When Al2Ba2Ge3 (C2/m) is calculated with r2SCAN, the V/N is 27.7 Å3/atom.

When Ga2BSb3 (Imm2) is calculated with PBEsol, the V/N is 24.5 Å3/atom.

We ran PET-OMat-S (machine-learned potential) on ordered Hf1.5Zr0.5Sn (P-4m2) and found that its V/N is 22.7 Å3/atom.

Experimentally, C3H7NO2 (P-1) has a volume of 9.91 Å³/atom (diffraction). We ran LDA on C3H7NO2 (P-1) and found that its V/N is 8.0 Å3/atom.

When Ti3Sr2BaO9 (P4/mmm) (under biaxial strain of +1% in the (100) plane) is calculated with r2SCAN, the V/N is 12.4 Å3/atom.

When LiCa3SbO6 (R-3c) is calculated with r2SCAN, the V/N is 12.5 Å3/atom.

When CaIrSiSn (Cmc2_1) (P = 2 GPa) is calculated with HISS (remark: doubtful: it relaxed to a cell whose proportions differ from the given one's by over 8%), the V/N is 21.0 Å3/atom.

When GaInS2Se (Cm) is calculated with LDA, the V/N is 23.6 Å3/atom.

When AlGaInScO6 (R3) is calculated with HSE06 (remark: doubtful: the cell isn't fully relaxed), the V/N is 10.3 Å3/atom.

When SnAlNb4 (I422) is calculated with MACE-MPA-0 (machine-learned potential), the V/N is 18.6 Å3/atom.

When Al2Ru3Zr (P-3m1) is calculated with SCAN, the V/N is 14.5 Å3/atom.

When Ca2Au2Ga (Immm) is calculated with r2SCAN, the V/N is 23.1 Å3/atom.

We ran r²SCAN+rVV10 on SnCs3PS7 (P-1) and found that its V/N is 31.0 Å3/atom.

In the lab, Ga2Ir (Cmcm) shows a volume of 15.32 Å³/atom (diffraction). When Ga2Ir (Fm-3m) is calculated with N12, the V/N is 16.8 Å3/atom.

When MnHgLi2Cl6 (R3) is calculated with r²SCAN+U, the V/N is 21.3 Å3/atom.

We ran HSE06 on Tl10Sr12O17 (C2/m) and found that its V/N is 20.4 Å3/atom.